Computed values

GdCuSi in P63/mmc; DFT (r2SCAN); shear modulus: 45.3 GPa
monoclinic Br4ClSb in C2/m; hybrid DFT (HSE06); calculated electronic band gap: 1.75 eV
orthorhombic As3CaCu5 in Cmcm; r²SCAN+rVV10; net spin moment: 0.00 Bohr magnetons per atom
hexagonal C3N4 in P-6m2; r²SCAN+rVV10; D_calc: 2.30 g/cm^3; formation energy with respect to competing phases: 355 meV/atom; atomisation energy per atom: 5.72 eV atom⁻¹; vs observed: C3N4 (cubic (c-C3N4), primitive): density = 2.62 g/cm³ (X-ray density, recovered to ambient, X-ray diffraction)
hexagonal LiPSr in P63/mmc; LAK; net spin moment: 0.00 Bohr magnetons per atom
hexagonal Ge2Sb2Te5 in P-3m1; r²SCAN+rVV10; D_calc: 6.34 g/cm^3; atomisation energy per atom: 3.00 eV atom⁻¹; vs observed: density = 6.441 g/cm³ (trigonal, X-ray density)
trigonal HgSSeZn in P3m1; GLLB-SC; directional harmonic mean hole mass ⟨1/mh*⟩⁻¹: 0.210 m0
cubic Ca3GaN in Pm-3m, compare: mixture; PBEsol against the same mixture; ΔE vs. competing-phase mixture (PBEsol): 49 meV/atom
2H-CSi in P63mc, +1.2% uniaxial strain along [0001]; GFN1-xTB (tight binding); calculated smallest valence-to-conduction band gap at the same k-point: 4.130 eV; vs observed: unstrained CSi (cubic, F-43m): smallest direct gap = 6.0 eV (300 K)
tetragonal Ba2CaF6 in I4/mmm; hybrid DFT (HSE06); calculated Eg^dir: 8.66 eV
CsCaNi4As4 in P4/mmm; DFT (r2SCAN); shear modulus: 27 GPa; Young's modulus: 70 GPa
orthorhombic Cs2P2Si in Ibam, temperature: 300; Boltzmann equation in PET-MAD, on a structure that the potential relaxed and DFT didn't; relative coherence contribution to the lattice thermal conductivity at 300 K (BTE, machine-learned potential): 4 %; 4ph share of the total scattering rate of heat-carrying phonons at 300 K (phonon BTE with an ML potential): 14 %; thermal-conductivity-weighted median phonon mean free path at 300 K from the BTE with a machine-learning interatomic potential: 12.2 nm
W3Ag in Pm-3m; DFT (PBEsol); lowest zone-center optical phonon frequency (negative if imaginary): 135.4 cm^-1; e-ph coupling constant: 0.453; electronic mean free path ℓ at 300 K: 7.235 nm
monoclinic Bi3ClO4 in C2/c; r²SCAN+rVV10; D_calc: 8.14 g/cm^3; formation energy with respect to competing phases: 11 meV/atom; atomisation energy per atom: 3.95 eV atom⁻¹
cubic AuRa in Fm-3m; isotropic Eliashberg theory in PBEsol; superconducting transition temperature from isotropic Eliashberg theory: 0.0 K
argutite (GeO2), at 3 GPa; DFT (PBEsol); calculated smallest valence-to-conduction band gap at the same k-point: 1.726 eV; vs observed: GeO2 (rutile, P42/mnm) at ambient pressure: band gap = 4.68 eV (10 K, optical absorption)
orthorhombic CsKO4W in Cmcm; DFT (r2SCAN) (remark: without LO-TO splitting); highest phonon wavenumber at q = 0 (without LO–TO splitting): 939 cm^-1
monoclinic F5IOs in C2/m; DFT (r2SCAN); net spin moment: 0.00 Bohr magnetons per atom
TeCl in C2/m; r²SCAN+D4; εs: 48.4
tetragonal BLiO4Si in I-4; DFT (PBEsol); lowest zone-center optical phonon frequency (negative if imaginary): 259.7 cm^-1; isotropic average of the lattice thermal conductivity tensor at 300 K: 25.27 W/m·K; in-plane (⊥ c) lattice thermal conductivity at 300 K: 25.92 W/m·K; phonon thermal conductivity along the c-axis at 300 K: 23.97 W/m·K; average κL at 300 K (isotopically pure): 25.77 W/m·K
TiRhCoAl in P4mm; MACE-MPA-0 (machine-learned potential); lowest zone-center optical phonon frequency (negative if imaginary): 145.3 cm^-1
cubic perovskite KO3Ta, at 4 GPa; DFT (PBEsol) (remark: doubtful); lowest zone-center optical phonon frequency (negative if imaginary): 110.9 cm^-1
monoclinic Cr2F12K4Sc in Cm; r²SCAN+U; maximum local magnetic moment: 3.11 μB; magnetisation μ0M: 0.00 T; energy change from FM to the most stable non-FM ordering: -8 meV per magnetic atom
trigonal Ga2Ge2MgO8 in P-3; DFT (r2SCAN); electron density-of-states effective mass: 0.35 m0; effective electron mass mn* in the direction of lowest mass: 0.35 m0; m*e along the heaviest axis: 0.38 m0; energy separation to the next conduction band at the CBM: 2.59 eV; valence-band DOS effective mass: 12.06 m0; hole effective mass in the lightest direction: 5.58 m0